Computed values

* Li3Ge3P7 (P2_1/m, #11): r2SCAN meta-GGA calculated VBM–CBM gap 0.9 eV
* Sr2LaV3O9 (C2/m, #12): r²SCAN+U elastic tensor component C46 -2.2 GPa
* Pb6CdTe7 (I4/mmm, #139): DFT (PBEsol) average electron effective mass 0.14 m₀
* Sr3Co2NbO9 (C2, #5): r²SCAN+U elastic tensor component C46 -16.7 GPa
* Mg11Au4In9 (Cmmm, #65): r2SCAN meta-GGA density of states at the Fermi energy 0.35 per eV per atom
* CaFe2(SeO3)4 (P1, #1): r²SCAN+U hole effective mass along a direction 8° from [011] 2.8 m₀, hole effective mass along a direction 17° from [11−1] 4.3 m₀, hole effective mass along a direction 24° from [1−11] 15 m₀
* monoclinic Li3TiF6: r²SCAN+U E_hull 2 meV per atom, crystal density 2.92 g cm⁻³
* CsRhMo2O8 (P-3m1): HSE06 hybrid DFT calculated VBM–CBM gap 3.5 eV
* rhombohedral CdSnO3, ε = +1.5% along [11-20], all other strain components zero: r2SCAN meta-GGA wavenumber of the lowest-lying optical phonon at the Brillouin zone centre (negative if imaginary) 105.3 cm-1, ⟨ε_∞⟩ 4.390, direction-averaged n(0) 2.095
* Mg5Rh4Ir (P4/mmm, #123): r2SCAN meta-GGA bulk modulus K 134 GPa
* Li2Mo2O5(SeO3)2 (Pmn2_1, #31): DFT (PBEsol) unit-cell parameter a 8.274 Å, unit cell dimension b 16.689 Å, unit-cell edge length c 19.274 Å
* α-BeI2 (Ibam): HSE06 hybrid DFT electronic contribution to the dielectric constant 3.64, optical refractive index 1.91, optical anisotropy Δn 0.130, below-gap reflectance 0.098, clamped-ion polarisability 11.4 Å³ per formula unit [measured: refractive index 1.954 (orthorhombic, at 589 nm, middle principal value)]
* MnCoNiSe3 (P2_1/m, #11), isolated sheet, 2 ML: PBEsol+DMFT max. long-lived d moment (PM state) 3.387 μB, largest equal-time local magnetic moment of any d shell 3.613 μB
* Be13C5N2 (P4/mmm, #123): r2SCAN meta-GGA formation energy per atom -0.5 eV atom⁻¹
* rutile RuO2: revPBE mean atomic volume 11 Å³/atom [measured: volume 10.45 Å³/atom (diffraction)]
* Y3AgO6 (P2/m), on the lattice of La3AgO6: r2SCAN meta-GGA wavenumber of the lowest-lying optical phonon at the Brillouin zone centre (negative if imaginary) -130.0 cm-1